DFT results

CeNaK2F8 (I-4m2) | DFT-r2SCAN | heat of formation: -3.16 eV per atom
ordered Hf0.8Ti0.2C (R-3m) | DFT (LDA) (remark: doubtful: it includes the strain energy of another functional's geometry) | heat of formation: -1.03 eV per atom
VAgSb (P4/nmm) | DFT-r2SCAN | heat of formation: -0.02 eV per atom
LaAgZnGa2 (I-4m2) | DFT-r2SCAN | heat of formation: -0.53 eV per atom
GaRh4Mg2Si (P4/mmm) | DFT-r2SCAN | heat of formation: -0.79 eV per atom
ordered Mg0.2Zn0.8Ga (C2/m) | DFT-r2SCAN | heat of formation: 0.05 eV per atom
ZnAs2 (I41/amd) | r2SCAN+rVV10 | heat of formation: -0.12 eV per atom [lab value: ZnAs2 (P21/c): formation enthalpy = -73.61 kJ/mol (emf of a molten-salt cell)]
Ag2Ir2La5 (Cmce) | DFT-r2SCAN | heat of formation: -0.52 eV per atom
Bi2PtPd9 (P4/mmm) | DFT-r2SCAN | heat of formation: -0.16 eV per atom
Pd2Pt2Ba2Sb3 (I-4m2) | MS2 (remark: doubtful: it includes the strain energy of another functional's geometry) | heat of formation: -0.77 eV per atom
V2GaTe4 (C2/m) | r2SCAN+rVV10 | heat of formation: -0.43 eV per atom
NpNa2KI6 (R3) | r2SCAN+rVV10 | heat of formation: -1.46 eV per atom
NbAu2 (P6/mmm) | r2SCAN+D3 | heat of formation: -0.18 eV per atom
ZnTi3C2 (P63/mmc) | DFT-HSE06 | heat of formation: -0.82 eV per atom
Ga2Co3B2 (Cmmm) | MACE-MPA-0 (machine-learned potential) | heat of formation: -0.23 eV per atom
AuRhV (Cmcm) | DFT-r2SCAN | heat of formation: -0.23 eV per atom